## orthorhombic Hf4CuN2 (Cmcm)
r²SCAN results
field gradient Vzz (Cu): 3.36 ×10²¹ V/m²
field gradient's asymmetry (Cu): 0.69
quadrupole coupling size (Cu): 17.9 MHz
highest NQR line (Cu): 9.62 MHz
field gradient Vzz (N): 0.49 ×10²¹ V/m²
field gradient's asymmetry (N): 0.93

## wolframite-type ZnWO4, F incorporated on the O sublattice (F_O), on the 4g position, fractional coordinates 0.28, 0.39, 0.06
r2SCAN with HSE06 band edges results
remark: further charges may be stable
emission width at 300 K (hole capture at charge 0): 0.62 eV

## orthorhombic CuFeTeO5F (Pna21)
r2SCAN+U results
largest altermagnetic splitting: 0.11 eV
mean altermagnetic splitting: 0.018 eV
lead of the best altermagnetic order over the best other: 0.5 meV per magnetic atom

## Cu (Fm-3m), +2% uniaxial strain along [110], other dimensions held
GFN1-xTB (tight binding) results
energy relative to the unstrained cell: 1.883 meV/atom
uniaxial stress, positive in tension: 1.988 GPa

## triclinic C9H6AuClN3PS3 (P-1)
HSE06+D3 results
lattice constant a: 8.158 Å
lattice constant b: 8.754 Å
lattice constant c: 10.76 Å
density: 2.458 g/cm³
mean distance to the nearest neighbour: 1.342 Å
shortest distance from C to its first shell of neighbours: 1.079 Å
experiment: a = 8.07, b = 8.608, c = 10.518 Å (single crystal, 100 K, single-crystal X-ray diffraction, on the paper's own axes)

## triclinic CuHgInTe3 (P1)
PBEsol+D3(BJ) results
calculated band gap: 0.00 eV

## hexagonal Ti4GaPN2 (P-6m2)
r²SCAN results
states at the Fermi level per eV per atom of its element (Ti 3d): 0.54
states at the Fermi level per eV per atom of its element (Ga 4s): 0.007
states at the Fermi level per eV per atom of its element (Ga 4p): 0.15
states at the Fermi level per eV per atom of its element (P 3p): 0.049
states at the Fermi level per eV per atom of its element (N 2p): 0.030

## tetragonal Y2Pt4AuGa3 (P-4m2)
r²SCAN results
interband ε2 (0.5 eV): 101
interband ε2 (0.75 eV): 56
interband ε2 (1 eV): 37
interband ε2 (1.25 eV): 31
interband ε2 (1.5 eV): 21
interband ε2 (2 eV): 12

## Ni2Au3CuSn6 (P-31m)
r²SCAN results
lattice constant a: 7.194 Å
lattice constant c: 5.319 Å
density: 10.34 g/cm³
mean distance to the nearest neighbour: 2.644 Å
shortest distance from Au to its first shell of neighbours: 2.659 Å
longest distance from Au to its first shell of neighbours: 2.874 Å

## monoclinic TaPt3 (P21/m)
PET-OMat (a learned potential that was trained on PBE), at its own relaxed structure and not DFT's results
energy of formation: -0.73 eV per atom

## BaCaBi (P4/nmm)
PBEsol results
density: 5.681 g/cm³
mean distance to the nearest neighbour: 3.408 Å
lattice constant a: 5.004 Å
lattice constant c: 9.019 Å
mean distance from the Bi site to its 9 nearest neighbours: 3.514 Å

## tetragonal VCu3Au12 (P4/mmm)
r²SCAN results
states at Fermi level with spin-orbit coupling: 0.43 per eV per atom

## tetragonal HfZrPd2Au2In2 (P-4m2)
r²SCAN results
states at the Fermi level: 0.40 per eV per atom

## monoclinic Tl3Mn2CrSe6 (C2/m)
r²SCAN results
site moments (Mn): 4.07 μB
site moments (Cr): 3.03 μB

## orthorhombic Sr3Ga2O5Cl2 (P212121)
r²SCAN results
volume: 18.3 Å³ per atom
experiment: Sr3Ga2O5Cl2 (P21): volume = 18.25 Å³/atom (diffraction)

## rhombohedral Cs4BeAs2 (R-3m)
r2SCAN+D3(BJ)-ATM results
mean electron mass: 0.34 electron masses